TiVAl [C2/m, #12] | DFT (r2SCAN) | bulk modulus 120 GPa
Fe5O2F8 [P21, #4] | r2SCAN+U | bulk modulus 120 GPa
MgTi3Ni4 [R-3m] | DFT (r2SCAN) | bulk modulus 145 GPa
YCoAl4 [Cmcm, #63] | DFT (r2SCAN) | bulk modulus 100 GPa
Ba2Zn6Ge3 [P-62m] | DFT (r2SCAN) | bulk modulus 54 GPa
B4PAs2Sb [Pmm2] | DFT (r2SCAN) | bulk modulus 136 GPa
TiGe [Pnma, #62] | DFT (r2SCAN) | bulk modulus 136 GPa
alpha-GeTe | DFT (r2SCAN) | bulk modulus 32 GPa [measured: bulk modulus 38.7 GPa (rhombohedral, ceramic, 300 K, derived from ultrasonic sound velocities)]
Ca2LaCuSe4 [Cmcm] | r2SCAN+rVV10 | bulk modulus 61 GPa
BaAg2SiTe4 [I222, #23] | DFT (r2SCAN) | bulk modulus 27 GPa
Ca2Hf3O8 [C2/m, #12] | DFT (r2SCAN) | bulk modulus 126 GPa
cubic SnTe | hybrid DFT (HSE06) (remark: perhaps up to 10% too high, since a strain may close the gap in r²SCAN, which corrects its k-mesh) | bulk modulus 44 GPa [measured: bulk modulus 43.3 GPa (cubic, single crystal, 250 K, from single-crystal elastic constants)]
Zr2Co2Ge2C [C2/m] | DFT (r2SCAN) | bulk modulus 167 GPa
CuZn2GaTe4 [I-42m, #121] | r2SCAN+rVV10 | bulk modulus 55 GPa
CuPtWO6 [Pc, #7] | DFT (r2SCAN) | bulk modulus 208 GPa
ZrPd2Pt [Cmcm, #63] | DFT (r2SCAN) | bulk modulus 202 GPa
LaRhIn [P-62m, #189], nonmagnetic calculation | DFT (r2SCAN) | bulk modulus 91 GPa
C6H11ClNO2Rh [P-1, #2] | r2SCAN+rVV10 | bulk modulus 10 GPa
Ba2ScVO6 [Fm-3m] | DFT (r2SCAN) | bulk modulus 165 GPa
Zr2S [P-3m1] | PET-MAD-S 1.6 (machine-learned potential) | bulk modulus 132 GPa
CsNiO2 [P-1] | r2SCAN+U | bulk modulus 51 GPa
La4YMg2 [R-3m, #166] | DFT (r2SCAN) | bulk modulus 33 GPa
Ti3SiCN [P-3m1, #164] | DFT (r2SCAN) | bulk modulus 206 GPa
LiInF2 [I4/mcm, #140] | r2SCAN+rVV10 | bulk modulus 66 GPa